DFT results

When RuNb$_4$Ta$_4$ in I4/mmm, no. 139 is calculated with r2SCAN, the states at the Fermi level is 1.00 per eV per atom.
We ran r2SCAN on InNaTe$_2$ in I4/mcm, no. 140 and found that its volume is 31.9 Å³ per atom. Experimentally, InNaTe2 (I4/mcm) has a volume of 31.53 Å³/atom (diffraction).
When SnZnLa in P$\bar{6}$m2, no. 187 is calculated with r2SCAN, the calculated band gap with spin-orbit coupling is 0.00 eV.
We ran r2SCAN on AlCrV$_3$ in C2/m, no. 12 and found that its bulk modulus is 128 GPa.
When Sc$_2$O$_7$Te$_2$ in C2/c, no. 15 is calculated with r2SCAN, the electrons per atom (filled shells, Sc 3d) is 1.1, the band centre from the valence band top (filled shells, Sc 3d) is -2.99 eV, the electrons per atom (filled shells, Te 5s) is 1.4, the band centre from the valence band top (filled shells, Te 5s) is -8.04 eV, the electrons per atom (filled shells, Te 5p) is 1.9 and the band centre from the valence band top (filled shells, Te 5p) is -4.30 eV.
When ordered Cd$_{0.2}$Zn$_{0.8}$S(11$\bar{2}$3) surface in R3m, no. 160 is calculated with r2SCAN+rVV10, the surface energy is 0.76 J/m².
We ran r2SCAN+rVV10 shifted to the HSE06 gap on AuSr$_2$As in R$\bar{3}$m, no. 166 and found that its refractive index at long wavelengths is 3.23, its electronic permittivity is 10.4, its refractive index at 589 nm is 3.82, its birefringence at long wavelengths is 0.548, its birefringence at 589 nm is 0.162 and its onset of direct absorption at 1 per μm is 0.96 eV.
When AlZnBS$_4$ in I$\bar{4}$, no. 82 is calculated with r2SCAN, the highest NQR line (S) is 9.97 MHz.
We ran r2SCAN on Sb$_2$O$_3$F$_3$ in R32, no. 155 and found that its energy of formation is -1.78 eV per atom.
We ran r2SCAN on Ir$_2$Ni in P$\bar{3}$m1, no. 164 and found that its energy of formation is 0.03 eV per atom.
When CsF·2H$_2$O in Pmc2$_1$, no. 26 is calculated with r2SCAN+rVV10, the mean electron mass is 0.50 electron masses.
We ran r2SCAN+rVV10 on germanium phosphide in R$\bar{3}$m, no. 166 (T/K = 600) and found that its frequency below which heat is carried in 100 nm grains (50%) is 99 cm-1 and its frequency below which heat is carried in 100 nm grains (90%) is 156 cm-1.
When TmSc$_3$B$_4$O$_{12}$ in P$\bar{1}$, no. 2 is calculated with r2SCAN, the distance to the next valence band is 0.01 eV.
When an a-Ga$_{0.8}$Ta$_{0.2}$O$_{1.7}$/gallium nitride gate stack is calculated with r2SCAN with hybrid band edges (remark: a learned potential made the glass), the hole barrier is 1.334 eV.
When D019 Rh$_3$Mo is calculated with SevenNet-0 (machine-learned potential) (remark: without LO-TO splitting), the top optical phonon is 201 cm⁻¹.
When Ni$_7$Ge$_3$ in C2/m, no. 12 is calculated with r2SCAN, the reflectance (450 nm) is 49 %, the reflectance (550 nm) is 58 %, the reflectance (633 nm) is 61 % and the reflectance (650 nm) is 62 %.
When Fe$_2$Zr$_3$Ge$_4$ in C2/m, no. 12 is calculated with r2SCAN, the largest spin moment within a sphere is 2.08 μB.
When IrMg$_2$ in Cmcm, no. 63 is calculated with r2SCAN (remark: metallic, and in good metals electrons carry most of the heat), the bulk over shear modulus is 2.00, the longitudinal sound speed is 4.68 km/s, the transverse sound speed is 2.56 km/s, the mean sound speed is 2.86 km/s, the Debye temperature is 337 K and the minimum lattice thermal conductivity is 0.86 W/(m K).
We ran r2SCAN + SOC on InBi$_3$O$_7$ in C222$_1$, no. 20 (remark: The undoped crystal's own electrons and holes change the coefficient by 10 μV/K or more up to 10¹⁹ per cm³ at 300 K, up to 10²⁰ at 600 K and up to 10²¹ at 900 K, and the second set's often at heavier doping and lower temperature too. Those values, of which some even have their sign reversed, hang on the gap, and on giving electrons and holes the same relaxation time. r2SCAN usually makes a gap too narrow. HSE06 gives these bands a gap of 0.39 eV) and found that its undoped Seebeck coefficient (a, 300 K) is -300 μV/K, its undoped Seebeck coefficient (a, 600 K) is -120 μV/K, its undoped Seebeck coefficient (a, 900 K) is -67 μV/K, its undoped Seebeck coefficient (b, 300 K) is -49 μV/K, its undoped Seebeck coefficient (b, 600 K) is -104 μV/K and its undoped Seebeck coefficient (b, 900 K) is -93 μV/K.
We ran r2SCAN on BaMg2GaSi in I4mm and found that its highest phonon energy is 35 meV.
When MnNiS$_4$ in C2/m, no. 12 is calculated with r2SCAN+rVV10, the mean phonon frequency is 250 cm-1, the Debye temperature of the mean phonon frequency is 480 K, the widest phonon gap is 11 cm-1, the zero point energy is 46.5 meV/atom and the isochoric specific heat at 298 K is 0.542 J/(g K).
We ran r2SCAN+rVV10 on Sr$_5$Sb$_3$F in I4/mcm, no. 140 and found that its mean phonon frequency (Sr) is 104 cm-1, its mean phonon frequency (Sb) is 93 cm-1 and its mean phonon frequency (F) is 241 cm-1.
When Mn$_7$As$_{10}$O$_{18}$Cl$_8$ in P$\bar{1}$, no. 2 is calculated with r2SCAN+U+rVV10 (remark: the magnetic order is undecided), the largest atomic moment is 4.28 μB, the magnetisation is 0.08 T and the lead of parallel spins over the best other order is -3 meV per magnetic atom.
When Cu$_3$PtLa$_2$ in Pmm2, no. 25 is calculated with r2SCAN, the elastic constant (C11) is 97.2 GPa, the elastic constant (C12) is 60.0 GPa, the elastic constant (C13) is 57.8 GPa, the elastic constant (C22) is 119 GPa, the elastic constant (C23) is 99.0 GPa and the elastic constant (C33) is 123 GPa.